crystal	symmetry	system	functional	remark	result	experiment
copper(II) cyanamide (CuCN2)	Cmcm	free-standing 2D crystal, 2-layer-thick film	PBEsol+DMFT	-	electronic specific-heat coefficient γ 2.196 mJ/(mol K²)	-
Sr2FeRhO6	R-3	-	r²SCAN+U	-	E above hull 0.0 meV atom⁻¹; total DOS at the Fermi energy 0.28 per eV per atom; unrenormalised electronic heat capacity coefficient 6.7 mJ/(mol K²); volumetric mass density 5.92 g/cc	-
Cu2TiHf3	P4mm	-	r2SCAN	-	E above hull 13 meV atom⁻¹; E_coh 5.39 eV/atom; total DOS at the Fermi energy 0.49 per eV per atom; unrenormalised electronic heat capacity coefficient 6.90 mJ/(mol K²); volumetric mass density 11.12 g/cc; SOC-corrected formation energy -0.134 eV/atom	-
rhombohedral NiLaO3	-	-	PBEsol+DMFT	-	electronic specific-heat coefficient γ 9.250 mJ/(mol K²)	Sommerfeld coefficient = 11.7 mJ/(mol K²) (on a single crystal)
CuCo5Ta6	Immm	-	PBEsol+DMFT	-	electronic specific-heat coefficient γ 72.88 mJ/(mol K²)	-
IrCoFe6	Cmmm	-	r2SCAN	-	E above hull 4 meV atom⁻¹; E_coh 5.13 eV/atom; total DOS at the Fermi energy 0.30 per eV per atom; unrenormalised electronic heat capacity coefficient 5.76 mJ/(mol K²); volumetric mass density 10.03 g/cc; SOC-corrected formation energy -0.146 eV/atom	-
AgBa2P	R-3m	-	PET-OMAD-S (machine-learned potential)	-	lowest optical-branch frequency at the BZ center (negative for an imaginary mode) 57.01 1/cm; orientation-averaged linear thermal expansion coefficient α_L(300 K) 15.54 ppm/°C; Grüneisen parameter at 300 K 1.012; molar heat capacity at constant pressure and 300 K 98.92 J/(mol K); S_298.15 198.60 J/(mol K)	-
barium vanadium trisulfide (BaVS3)	Pm-3m	-	PBEsol+DMFT	-	electronic specific-heat coefficient γ 8.660 mJ/(mol K²)	-
Zn16CuY2	R3m	-	r2SCAN	-	E above hull 13 meV atom⁻¹; E_coh 2.15 eV/atom; total DOS at the Fermi energy 0.26 per eV per atom; unrenormalised electronic heat capacity coefficient 11.8 mJ/(mol K²); volumetric mass density 7.35 g/cc	-
amorphous S0.78Sb0.22	-	-	r²SCAN+rVV10	a learned potential made the glass	phonon entropy S_ph (T = 300 K) 4.20 k_B per atom; ZPE 37.2 meV atom⁻¹	-
InPt2Ge	Pmmn	-	r2SCAN	-	E above hull 1 meV atom⁻¹; E_coh 4.99 eV/atom; total DOS at the Fermi energy 0.34 per eV per atom; unrenormalised electronic heat capacity coefficient 3.16 mJ/(mol K²); volumetric mass density 12.94 g/cc; SOC-corrected formation energy -0.544 eV/atom	-
D0a Ni3Ta	-	-	PBEsol+DMFT	-	electronic specific-heat coefficient γ 6.600 mJ/(mol K²)	-
Ga5Pt3Ge	C2/c	-	r2SCAN	-	E above hull 4 meV atom⁻¹; E_coh 4.48 eV/atom; total DOS at the Fermi energy 0.40 per eV per atom; unrenormalised electronic heat capacity coefficient 8.55 mJ/(mol K²); volumetric mass density 10.61 g/cc; SOC-corrected formation energy -0.568 eV/atom	-
AlCo2Ir	P4/mmm	(110) slab, d_slab = 3.7 Å	PBEsol+DMFT	-	electronic specific-heat coefficient γ 37.504 mJ/(mol K²)	-
In6NbTi5	Immm	-	r2SCAN	-	E above hull 7 meV atom⁻¹; E_coh 3.92 eV/atom; total DOS at the Fermi energy 0.53 per eV per atom; unrenormalised electronic heat capacity coefficient 15.0 mJ/(mol K²); volumetric mass density 7.37 g/cc	-
PtSr2LiO6	P21/c	-	r2SCAN	-	E above hull 54 meV atom⁻¹; E_coh 4.58 eV/atom; total DOS at the Fermi energy 0.09 per eV per atom; unrenormalised electronic heat capacity coefficient 2.1 mJ/(mol K²); volumetric mass density 6.44 g/cc; SOC-corrected formation energy -1.803 eV/atom	-
Ir5RuY6	Immm	-	r2SCAN	-	E above hull 10 meV atom⁻¹; E_coh 6.34 eV/atom; total DOS at the Fermi energy 0.30 per eV per atom; unrenormalised electronic heat capacity coefficient 8.6 mJ/(mol K²); volumetric mass density 11.13 g/cc; SOC-corrected formation energy -0.765 eV/atom	-
SnZrTe	P4/nmm	-	r2SCAN	-	E above hull 0.0 meV atom⁻¹; E_coh 4.52 eV/atom; total DOS at the Fermi energy 0.22 per eV per atom; unrenormalised electronic heat capacity coefficient 1.56 mJ/(mol K²); volumetric mass density 7.61 g/cc; SOC-corrected formation energy -0.777 eV/atom	density = 7.826 g/cm³ (tetragonal, calculated from X-ray cell)
La4RhIrTe2	P2/m	-	r²SCAN+rVV10	-	E above hull 48 meV atom⁻¹; E_coh 5.69 eV/atom; total DOS at the Fermi energy 0.66 per eV per atom; unrenormalised electronic heat capacity coefficient 12.40 mJ/(mol K²); volumetric mass density 7.69 g/cc; SOC-corrected formation energy -1.256 eV/atom	-
InCoMg2	Cmcm	-	r2SCAN	-	E above hull 153 meV atom⁻¹; E_coh 2.58 eV/atom; total DOS at the Fermi energy 0.43 per eV per atom; unrenormalised electronic heat capacity coefficient 4.08 mJ/(mol K²); volumetric mass density 4.81 g/cc	-
Sc2ZrPd5	Pbam	-	r2SCAN	-	E above hull 48 meV atom⁻¹; E_coh 5.11 eV/atom; total DOS at the Fermi energy 0.54 per eV per atom; unrenormalised electronic heat capacity coefficient 10.08 mJ/(mol K²); volumetric mass density 8.63 g/cc	-
AuAsO4	C2/c	-	r2SCAN	-	C_V at 50 K 22.8 J/(mol K); C_V at 100 K 49.2 J/(mol K); C_V at 200 K 84.6 J/(mol K); C_V at 298 K 106.8 J/(mol K); C_V at 600 K 135.0 J/(mol K); C_V at 1000 K 144.0 J/(mol K)	-
MnGeSe3	P21/m	-	r²SCAN+rVV10	-	E above hull 63 meV atom⁻¹; E_coh 3.62 eV/atom; total DOS at the Fermi energy 0.41 per eV per atom; unrenormalised electronic heat capacity coefficient 4.80 mJ/(mol K²); volumetric mass density 5.56 g/cc	-
In2CuGa3O6	C2/m	-3% biaxial strain in the (001) plane	PBEsol+DMFT	-	electronic specific-heat coefficient γ 9.16 mJ/(mol K²)	-
CeO	Fm-3m	-	r²SCAN+U	-	E above hull 0.0 meV atom⁻¹; total DOS at the Fermi energy 0.47 per eV per atom; unrenormalised electronic heat capacity coefficient 2.20 mJ/(mol K²); volumetric mass density 7.99 g/cc	density = 7.9 g/cm³
AgAuS4	P2/c	-	r2SCAN	-	lowest optical-branch frequency at the BZ center (negative for an imaginary mode) 48.34 1/cm; orientation-averaged linear thermal expansion coefficient α_L(300 K) 15.23 ppm/°C; Grüneisen parameter at 300 K 0.981; molar heat capacity at constant pressure and 300 K 136.86 J/(mol K); S_298.15 198.96 J/(mol K)	-
Rh4CoCr2V	I4/mmm	-	PBEsol+DMFT	-	electronic specific-heat coefficient γ 64.592 mJ/(mol K²)	-
RuBi2PbO8	P2/m	-	r2SCAN	-	E above hull 77 meV atom⁻¹; E_coh 4.07 eV/atom; total DOS at the Fermi energy 0.11 per eV per atom; unrenormalised electronic heat capacity coefficient 3.1 mJ/(mol K²); volumetric mass density 8.20 g/cc; SOC-corrected formation energy -0.942 eV/atom	-
PdRhF6	R-3	-	r2SCAN	-	C_V at 50 K 28.8 J/(mol K); C_V at 100 K 75.2 J/(mol K); C_V at 200 K 136.8 J/(mol K); C_V at 298 K 164.8 J/(mol K); C_V at 600 K 189.6 J/(mol K); C_V at 1000 K 196.0 J/(mol K)	-
AlCoSi	Pnma	-	PBEsol+DMFT	-	electronic specific-heat coefficient γ 4.848 mJ/(mol K²)	-
AuIn2 with Ni on 1 of 7 Au sites and Sb on 1 of 14 In sites	-	-	r2SCAN	-	(V_compound − V_elements)/V_elements -0.326 %; formation enthalpy -0.274 eV/atom; energy relative to competing phases 0.028 eV/atom	-
Ru2La3Ge7	Cmmm	-	r2SCAN	-	E above hull 59 meV atom⁻¹; E_coh 4.96 eV/atom; total DOS at the Fermi energy 0.41 per eV per atom; unrenormalised electronic heat capacity coefficient 11.8 mJ/(mol K²); volumetric mass density 7.34 g/cc	-